{"formula": "double perovskite bismuth nickel manganese oxide (001)", "sg": "P2₁/c, no. 14", "case": "BiO termination above O", "xc": "r²SCAN+U", "calculated gap at face [eV]": 0.84}
{"formula": "Ca₃In₂Si₄", "sg": "C2/m, no. 12", "xc": "DFT-r2SCAN", "shear modulus [GPa]": 25.8, "Young's modulus [GPa]": 66.4, "Poisson ratio": 0.29, "density [g/cm³]": 3.65, "hydrostatic bulk modulus [GPa]": 49.0, "universal anisotropy index": 1.6}
{"formula": "a-IGZO (In:Zn:Ga = 42:35:23)", "xc": "r²SCAN+rVV10", "remark": "a learned potential made the glass; this method failed its lab check; its conductivities tend to be low", "Allen-Feldman thermal conductivity (600 K) [W/(m K)]": 0.873}
{"formula": "SrYbH₂Cl₂", "sg": "P4mm, no. 99", "xc": "DFT-r2SCAN", "electron density of states mass [m_e]": 0.59, "effective density of conduction states at 300 K [per cm³]": 1.1e+19, "distance to the next conduction band [eV]": 0.85, "distance to the next valence band [eV]": 0.00}
{"formula": "Zr5Ge3N", "sg": "P63/mcm", "xc": "DFT-r2SCAN", "superconducting temperature at other mu star (0.10) [K]": 0.78, "superconducting temperature at other mu star (0.16) [K]": 0.11}
{"formula": "RbNaPaS₃", "sg": "P2₁/m, no. 11", "xc": "r²SCAN+rVV10", "energy above hull [meV/atom]": 59, "cohesive energy [eV/atom]": 4.70, "density [g/cm³]": 4.50, "formation energy with spin-orbit coupling [eV/atom]": -1.683}
{"formula": "film of ZnGeP₂ (110) on MgSe₂ (100)", "xc": "r²SCAN+rVV10", "work of separation [J/m²]": 0.657, "shortest distance across [Å]": 2.24, "interface dipole [eV]": 0.280}
{"formula": "Li₃AuGa₂", "sg": "I4₁/amd, no. 141", "xc": "DFT-r2SCAN", "resistivity times mean free path along worst axis [×10⁻¹⁶ Ω m²]": 16.4}
{"formula": "ScCo₂GeC", "sg": "Cmcm, no. 63", "xc": "DFT-r2SCAN", "elastic constant (C11) [GPa]": 255, "elastic constant (C12) [GPa]": 149, "elastic constant (C13) [GPa]": 119, "elastic constant (C22) [GPa]": 284, "elastic constant (C23) [GPa]": 106, "elastic constant (C33) [GPa]": 340}
{"formula": "SrPd2GaAl", "sg": "I-4m2", "xc": "DFT-HSE06", "density of states within about 0.2 eV of the Fermi level [states/eV per atom]": 0.414}
{"formula": "Ca₃MgAg₈", "sg": "R3m, no. 160", "xc": "DFT-r2SCAN", "reflectance (450 nm) [%]": 58, "reflectance (550 nm) [%]": 78, "reflectance (633 nm) [%]": 83, "reflectance (650 nm) [%]": 84}
{"formula": "tetraindium triselenide", "sg": "Pnnm, no. 58", "experiment": "band gap 0.65 eV", "xc": "HSEsol", "calculated band gap [eV]": 0.64}